DFT results

DFT (r2SCAN) gives Si3Ge2Sn (space group P3m1) (biaxially strained by +1% in the (0001) plane, cell otherwise fixed) a lowest zone-centre optic mode frequency (negative when imaginary) of 59.94 cm⁻¹.

SevenNet-0 (machine-learned potential) predicts that B1 CdO (-1.5% isotropic strain within the (111) plane) has a lowest zone-centre optic mode frequency (negative when imaginary) of 244.2 cm⁻¹.

DFT (PBEsol) predicts that MgCdZnTe3 (space group P3m1) has a lowest zone-centre optic mode frequency (negative when imaginary) of 29.11 cm⁻¹.

DFT (PBEsol) gives magnesite (MgCO3) (-0.5% isotropic strain within the (0001) plane) a lowest zone-centre optic mode frequency (negative when imaginary) of 213.5 cm⁻¹, an average κ_L at 300 K of 16.45 W/(m K), a lattice thermal conductivity perpendicular to the c axis at 300 K of 16.41 W/(m K), a κ_L,c(300 K) of 16.52 W/(m K) and a directionally averaged lattice thermal conductivity at 300 K without isotope scattering of 16.78 W/(m K). Measurements on unstrained MgCO3 (magnesite, R-3c) find a thermal conductivity of 5.83 W/(m K) (polycrystal, 298 K, average over crystal orientations) and a thermal conductivity of 5.83 W/(m K) (polycrystal, 298 K).

PET-OMat-S (machine-learned potential) predicts that BeMoO4 (space group F-43m) has a lowest zone-centre optic mode frequency (negative when imaginary) of 58.12 cm⁻¹.

MACE-MPA-0 (machine-learned potential) gives Zr3Ti2O10 (space group I4/mmm) a lowest zone-centre optic mode frequency (negative when imaginary) of -159.4 cm⁻¹.

DFT (PBEsol) gives TiPd2 (space group I4/mmm) a lowest zone-centre optic mode frequency (negative when imaginary) of 142.1 cm⁻¹.

DFT (PBEsol) gives CaCrS4 (space group I41/amd) a lowest zone-centre optic mode frequency (negative when imaginary) of -53.82 cm⁻¹.

DFT (PBEsol) gives layered LiCoO2 (space group R-3m) a lowest zone-centre optic mode frequency (negative when imaginary) of 246.1 cm⁻¹, an average κ_L at 300 K of 29.26 W/(m K), a lattice thermal conductivity perpendicular to the c axis at 300 K of 39.83 W/(m K), a κ_L,c(300 K) of 8.121 W/(m K) and a directionally averaged lattice thermal conductivity at 300 K without isotope scattering of 29.74 W/(m K). In experiments on LiCoO2 (R-3m), the thermal conductivity is 4 W/(m K) (polycrystal, 280 K, steady-state).

DFT (PBEsol) predicts that half-Heusler LiZnAs (space group F-43m) has a lowest zone-centre optic mode frequency (negative when imaginary) of 182.5 cm⁻¹, an average κ_L at 300 K of 6.533 W/(m K) and a directionally averaged lattice thermal conductivity at 300 K without isotope scattering of 6.699 W/(m K).

DFT (PBEsol) gives CdS (space group P6_3mc) a lowest zone-centre optic mode frequency (negative when imaginary) of 36.67 cm⁻¹.

DFT (PBEsol) gives W2RuPt (space group Pmm2) a lowest zone-centre optic mode frequency (negative when imaginary) of 91.79 cm⁻¹, a λ of 0.641 and an electron MFP at 300 K of 4.729 nm.